Simulation summary

According to HSE06 hybrid DFT, an iron-for-magnesium substitution in amorphous calcium-magnesium-silicon-oxygen (10 at.% Ca, 10 at.% Mg, 20 at.% Si and 60 at.% O) (mean across sites) (remark: this method missed its lab check; a learned potential made the glass; HSE06 spreads holes too much in silica) has a vertical level above valence band (charge +1 to 0) of 3.80 eV, a vertical level below conduction band (charge +1 to 0) of 1.93 eV, a vertical level above valence band (charge 0 to +1) of 0.92 eV, a vertical level below conduction band (charge 0 to +1) of 4.82 eV, a vertical level above valence band (charge -1 to 0) of 3.59 eV and a vertical level below conduction band (charge -1 to 0) of 2.15 eV. According to GFN1-xTB (tight binding), BeAg2I4 in I-42m, no. 121 has a hole mass (harmonic mean over directions) of 0.831 m_e, a shear modulus (Hill average) of 6.74 GPa, a Young's modulus (Hill average) of 17.71 GPa, an elastic constant C11 of 18.95 GPa, an elastic constant C12 of 11.37 GPa and an elastic constant C13 of 14.81 GPa. At the r2SCAN+rVV10 with HSE06 band edges level, the hexagonal Ti (10-10)/trirutile ZnSb2O6 (101) interface (remark: this method failed a lab check: a barrier's change between two metals on one substrate) shows an electron barrier of -0.654 eV and a hole barrier of 3.47 eV. According to HSE06 hybrid DFT, CaOsFeP2 in I-4m2, no. 119 has a density of states within about 0.2 eV of the Fermi level of 0.245 states/eV per atom. At the HSE06 hybrid DFT level, C2H6NO4RbS2 in P21/c, no. 14 shows a calculated least direct gap of 7.20 eV and a calculated band gap with spin-orbit coupling of 7.11 eV. At the r2SCAN+rVV10 level, Cs3DyEr2Te6 in C2/m, no. 12 shows an electron mass (along b) of 0.39 m_e, an electron mass (along a) of 0.40 m_e and an electron mass (normal to the ab plane) of 0.58 m_e. At the HSE06 hybrid DFT level, Na2CeThSe4 in P2/m, no. 10 shows a calculated band gap of 0.0 eV. According to HSE06 hybrid DFT, Ta2Hf2Ru in I4/mmm (remark: doubtful: it includes the strain energy of another functional's geometry) has an energy of formation of -0.2 eV per atom. At the r2SCAN+rVV10 level, LiEu2Al in P4/mmm, no. 123 shows a shear modulus of 18 GPa and a Young's modulus of 44 GPa. At the HSE06 hybrid DFT level, diffusion of interstitial zirconium in ZnSe (+2 charge state, unpaired electrons: 2) (remark: The search reached its limit of time before it had tried every likely hop, so a lower path is likelier than usual; If the spin changes on the way, to 0 unpaired electrons, the barrier in r2SCAN could be as low as 0.74 eV; If the spin changes on the way, to 0 unpaired electrons, the barrier in HSE06 could be as low as 0.90 eV; this method missed its lab check) shows a migration barrier (in all three dimensions) of 1.47 eV. According to r2SCAN meta-GGA, HoIr2P2 in I4/mmm has a volume of 15 Å³ per atom. At the r2SCAN meta-GGA level, BaZnIn2Ge in Imm2, no. 44 shows a resistivity times mean free path along worst axis of 43.0 ×10⁻¹⁶ Ω m². According to r2SCAN+rVV10, A15 Nb3Au (100)/δ-Ni2Si (100) has a work of separation of 4.45 J/m², a shortest distance across of 2.49 Å and a contact potential of -0.805 eV. According to r2SCAN meta-GGA, Pb3Si2O7 in R-3c has a volume of 16 Å³ per atom. Measurements on it find a volume of 15.90 Å³/atom (diffraction). According to DFT (PBEsol), a (110) thin film of BaPdS2 (roughly 11 Å in thickness, outermost Ba sites occupied by Sr) has an ionization potential of 3.8 eV. According to r2SCAN meta-GGA, Mo5Fe in Cmmm has a resistivity times mean free path along worst axis of 24.0 ×10⁻¹⁶ Ω m². According to r2SCAN+rVV10, Rb2ReBr4F2 in C2/m, no. 12 has a volume of 28 Å³ per atom. According to r2SCAN+U, Mn4B6O12Te in I-43m has an energy of formation of -2.3 eV per atom. At the r2SCAN meta-GGA level, the 119Sn Mössbauer resonance in AgSnF5 in C2/c, no. 15 shows an isomer shift against CaSnO3 or SnO2 (Sn) of -0.18 mm/s, a quadrupole splitting (Sn) of -1.61 mm/s, a field gradient Vzz (Sn) of 19.4 ×10²¹ V/m² and a field gradient's asymmetry (Sn) of 0.16. At the r2SCAN meta-GGA level, Rb4NpF10 in I4/m shows a volume of 20 Å³ per atom. At the HSE06 hybrid DFT level, cubic Mn3B7O13I boracite shows a calculated band gap of 5.5 eV. At the DFT (PBEsol) level, NiCu2Sn in Amm2, no. 38 shows a lowest optical phonon at the zone centre (negative if imaginary) of 89.03 cm⁻¹, an electron-phonon coupling constant λ of 0.269 and an electrons' mean free path at 300 K of 10.19 nm. According to r2SCAN with HSE06 band edges, N on O's site in SrGa2O4 in P21 (site 2a at 0.43 0.17 0.26, in the growth that favours it most) has a formation energy with Fermi level in mid gap of 2.47 eV. At the r2SCAN meta-GGA level, MgAg2Ge in P4/mmm shows a permittivity at 633 nm (ε1) of -7.9 and a permittivity at 633 nm (ε2) of 19.